| formula | space group | case | observed | functional | remark | result |
|---|---|---|---|---|---|---|
| TbAu3Al7 | R-3c, no. 167 | - | - | r2SCAN | - | shortest Au–Al bond length 2.57 Å; shortest Tb–Au bond length 3.23 Å |
| Ce6PaS12 | R-3 | - | - | r2SCAN+rVV10 | - | site-resolved magnetic moment (Ce) 0.84 μB |
| VSn2S4Se2 | P-3m1 | - | - | HSE06+D3(BJ) | doubtful: it includes the strain energy of another functional's geometry | enthalpy of formation -0.62 eV/atom |
| BiVO4 | C2 | - | - | r2SCAN | signs depend on the cell's orientation | ionic contribution to the clamped EO tensor element r43 8.24 pm/V; ionic contribution to the clamped EO tensor element r41 6.17 pm/V; ionic contribution to the clamped EO tensor element r22 3.48 pm/V; ionic contribution to the clamped EO tensor element r32 2.28 pm/V; ionic contribution to the clamped EO tensor element r52 0.89 pm/V; ionic contribution to the clamped EO tensor element r12 1.66 pm/V |
| BaLu2CuO5 | Pnma, no. 62 | - | - | r2SCAN | - | Pugh's ratio B/G 1.85; longitudinal elastic wave velocity (v_l) 5.23 km/s; shear wave velocity 2.93 km/s; average sound velocity 3.26 km/s; T_D 411 K; glass limit of κ_lat 1.1 W/mK |
| ScHfN2 | P63/mmc, no. 194 | - | - | r2SCAN+rVV10 | - | D_calc 9.19 g/cm^3; signed distance to the hull of all other phases (positive above) 74 meV atom⁻¹; crystal binding energy relative to isolated atoms 7.26 eV/atom; electronic DOS g(E_F) 0.33 per eV per atom |
| chalcopyrite CuBSe2 | I-42d | Se on B's site | - | r2SCAN with HSE06 band edges | - | (3-/2-) charge transition level above the VBM 2.12 eV; (3-/2-) charge transition level below the CBM 0.28 eV |
| CsSm2CuSe4 | Cmcm, no. 63 | - | - | r2SCAN+rVV10 | - | effective electron mass in the a direction 0.28 m₀; effective mass of electrons along the crystallographic b axis 0.99 m₀; c-axis electron effective mass 1.7 m₀ |
| CrAl7 | Fm-3m, no. 225 | neutral vacant Al site (next to 10 Al and 2 Cr), 32-atom cell, Al-rich | - | MACE-MPA-0 (machine-learned potential) | - | E_f 0.85 eV |
| Ca6Ni2Au | Immm, no. 71 | - | - | r2SCAN | - | Re(ε) at 633 nm -7.0; absorptive part ε_2 of the complex permittivity for 633 nm light 10 |
| Au3SbTe | R3m, no. 160 | - | - | r2SCAN+rVV10 | - | plasma frequency 1.10 eV; √⟨v_F²⟩ 5.02 ×10⁵ m/s; λ × ρ_0 291 ×10⁻¹⁶ Ω m²; minimum plasma energy ħω_p 0.49 eV; largest principal plasma frequency 1.77 eV; resistivity scaling figure of merit ρλ for the best axis 132 ×10⁻¹⁶ Ω m² |
| Rb2InCrI6 | I4/m, no. 87 | - | - | r2SCAN+U+rVV10 | - | absolute value of the spin moment μ_S at the Cr site (SOC included) 3.75 μB |
| CrP4 | C2/m, no. 12 | - | - | HSE06 | - | calculated energy band gap 0.00 eV |
| ZrNi4Ru | F-43m, no. 216 | - | - | r2SCAN | - | mean Bader charge on zirconium atoms 1.70 e; mean Bader charge on nickel atoms -0.31 e; mean Bader charge on ruthenium atoms -0.46 e |
| TiO2 | I4/mmm, no. 139 | - | TiO2 (I41/amd): quadrupole coupling = 4.79 MHz (for Ti, for ⁴⁹Ti, at room temperature, by nuclear magnetic resonance, on a powder); TiO2 (P42/mnm): field gradient asymmetry = 0.19 (for Ti, at room temperature, by nuclear magnetic resonance, on a powder) | r2SCAN | - | electric field gradient (EFG) V_zz at titanium nuclei 1.48 ×10²¹ V/m²; η_Q(Ti) 0.47; magnitude of the Ti quadrupole coupling constant 8.82 MHz; highest-frequency Ti NQR line 1.85 MHz |
| Ag2CdSnS4 | I-42m, no. 121 | - | - | MACE-MPA-0 (machine-learned potential) | - | volume 25.3 Å3/atom |